At the r2SCAN+U level, AgCuF₅ [P1̄] shows a computed least direct gap of 0.86 eV.

At the GW (G₀W₀@r2SCAN) level, tetragonal yttrium oxide fluoride shows a computed least direct gap of 7.62 eV, a quasiparticle weight at valence top of 0.79, a quasiparticle weight at conduction bottom of 0.86, a computed band gap with spin-orbit coupling of 7.35 eV and a computed least direct gap with spin-orbit coupling of 7.60 eV. Measurements on YOF (R-3m) find a band gap of 7.2 eV (powder).

According to HSE06 hybrid DFT, MgTiO₃ (magnesium titanium trioxide) [I4/mcm] has a computed least direct gap of 3.85 eV and a computed band gap with spin-orbit coupling of 3.73 eV. In experiments on MgTiO3 (R-3), the band gap is 3.7 eV (298 K). In experiments on MgTiO3 (geikielite, R-3), the band gap is 3.7 eV.

At the HSE06 hybrid DFT level, MnSO₃ (manganous sulfite) [P2₁/c] shows a computed least direct gap of 5.60 eV.

According to r2SCAN+rVV10, Ba2AuBi [Fm-3m] has a computed least direct gap of 1.05 eV.

According to HSE06 hybrid DFT, Na₅LiO₂Se [P4/mmm] has a computed least direct gap of 2.36 eV and a computed band gap with spin-orbit coupling of 2.23 eV.

At the HSE06 hybrid DFT level, CaSn2Te3 [P-3m1] shows a computed least direct gap of 0.92 eV, a computed band gap with spin-orbit coupling of 0.71 eV and a computed least direct gap with spin-orbit coupling of 0.71 eV.

At the r2SCAN+rVV10 level, Cs₂(OH)At [P2₁/m] shows a computed least direct gap of 3.37 eV, a computed band gap with spin-orbit coupling of 2.84 eV and a computed least direct gap with spin-orbit coupling of 2.84 eV.

At the GW (G₀W₀@HSE06) level, AuO [C2/c] shows a computed least direct gap of 0.91 eV, a quasiparticle weight at valence top of 0.74 and a quasiparticle weight at conduction bottom of 0.74.

At the HSE06 hybrid DFT level, LuAl₃C₃ [P6₃/mmc] shows a computed least direct gap of 2.00 eV, a density of 5.72 g/cm³ and an energy above competing phases of -89 meV/atom.

According to HSE06 hybrid DFT, Cs₂SbH [Pnma] has a computed least direct gap of 1.83 eV, a computed band gap with spin-orbit coupling of 1.69 eV and a computed least direct gap with spin-orbit coupling of 1.77 eV.

At the HSE06 hybrid DFT level, YAuO₂ [P6₃/mmc] shows a computed least direct gap of 3.65 eV.